First-principles data

1. Sr2O(CN2) [R-3m, No. 166], hole self-trapping: r2SCAN trapping energy 0.50 eV, level energy relative to the VBM (E − E_VBM) 1.28 eV, lattice deformation energy 0.78 eV, barrier height for site-to-site hopping 0.13 eV
2. Li4PdGeO6 [C2]: r2SCAN number of electrons in occupied 2p states per O atom 5.1, VBM-referenced center of mass of the occupied O 2p partial DOS -2.62 eV
3. RuRh4Pt4, film, in (100) orientation,, thickness t ≈ 8 Å (ordered-cell indices), Pd substitution at the outermost Pt sites: AM05 workfunction 4.4 eV
4. Y2TeSe2 [Immm, No. 71], V_Se: DD-RSH-CAM (remark: further charges may be stable) (2+/+) charge transition level above the VBM 1.55 eV, (2+/+) charge transition level below the CBM 0.87 eV, (+/0) charge transition level above the VBM 2.03 eV, donor ionization energy (+/0) 0.38 eV
5. Au2SnF8 [C2/m]: r2SCAN modulus of elasticity in shear 8 GPa, elastic modulus 21 GPa
6. CaAgGe2O6 [C2/c]: r2SCAN hole effective mass along [010] 9.4 m_e, effective hole mass along a direction tilted 2° from the normal to the b–c plane 12 m_e, effective hole mass along a direction tilted 2° from the c axis 23 m_e
7. Y2Ru5GeSi2 [P4/mbm, No. 127]: r2SCAN L* value 73, CIELAB a* 0.00, b* coordinate in CIELAB colour space -2, chroma C* 2
8. Fe3RuAl8 [Immm, No. 71]: PBEsol (remark: doubtful: it relaxed to a cell whose proportions differ from the given one's by over 8%) GH 114.9 GPa, Hill Young's modulus EH 278.7 GPa, highest Gamma-point phonon wavenumber of the calculated cell 463.1 cm^-1, E_mix (ref. RuAl2 and FeAl2, both I4/mmm) 12.54 meV atom⁻¹, Poisson's ratio νH in the Hill approximation 0.213, longitudinal wave velocity of the polycrystalline aggregate 7.762 km s⁻¹
9. Ca5Ga6O14(100) slab [Cmc21, No. 36], 2 O termination above CaGa, from the bulk band edges: HSE06 surface electron affinity (EA) 1.6 eV
10. TaRhCo4 [F-43m, No. 216]: PBEsol+DMFT largest persistent d-electron local moment in the paramagnet 0.588 Bohr magnetons, max. instantaneous d moment 1.547 Bohr magnetons
11. Cs2CuF5 [P4/mmm]: HSE06 calculated bandgap 3.5 eV
12. La5Nb2O12 [C2/m, No. 12]: r2SCAN (remark: without LO-TO splitting) maximum zone-center phonon frequency (no LO-TO splitting) 711 cm^-1
13. tetragonal thallium indium ditelluride [I4/mcm, No. 140], holes in the valence band: r2SCAN+SOC (remark: The undoped crystal's own electrons and holes change the coefficient by 10 μV/K or more up to 10¹⁸ per cm³ at 600 K and up to 10¹⁹ at 900 K, and the second set's often at heavier doping and lower temperature too. Those values hang on the gap, and on giving electrons and holes the same relaxation time. r2SCAN usually makes a gap too narrow. HSE06 gives these bands a gap of 0.84 eV) maximum S²σ/τ at 300 K 3.8 ×10¹⁰ W/(m K² s), maximum S²σ/τ at 600 K 9.9 ×10¹⁰ W/(m K² s), maximum S²σ/τ at 900 K 18 ×10¹⁰ W/(m K² s)
14. lithium hexatitanate (Li2Ti6O13) [C2/m, No. 12], N_O, 4i position, fractional coordinates 0.3, 0, 0.57: r2SCAN with HSE06 band edges (remark: further charges may be stable) E_ZPL (electron capture, initial charge 0) 2.99 eV, reorganisation energy λ for electron capture by a centre of charge 0 1.19 eV, ⟨ħω⟩ (e⁻ capture, initial q = 0) 64 meV, lower bound on the Huang–Rhys factor S for electron capture in charge state 0 18.7, PL band maximum ħω_max for radiative capture of a CBM electron in charge state 0 1.80 eV
15. Ba2ScPaS6 [P21/c]: r2SCAN+rVV10 avg. Bader vol. (Ba) 26.9 Å^3, avg. Bader vol. (Sc) 10.0 Å^3, avg. Bader vol. (Pa) 18.2 Å^3, avg. Bader vol. (S) 29.7 Å^3
16. Ruddlesden-Popper Sr2TiO4 [I4/mmm], +0.75% shear strain between [001] and [110]: r2SCAN lowest ω_opt(Γ) (< 0 if imaginary) 118.2 cm^-1, directionally averaged lattice thermal conductivity κL at 300 K 6.434 W/mK, κL perpendicular to c at 300 K 6.946 W/mK, phonon thermal conductivity along the c-axis at 300 K 5.410 W/mK, lattice thermal conductivity (κxx + κyy + κzz)/3 at 300 K with one isotope per element 6.460 W/mK; vs expt.: Sr2TiO4 (I4/mmm): thermal conductivity 2.9 W/(m K) (film, 200 nm, along c, 295 K, time-domain thermoreflectance)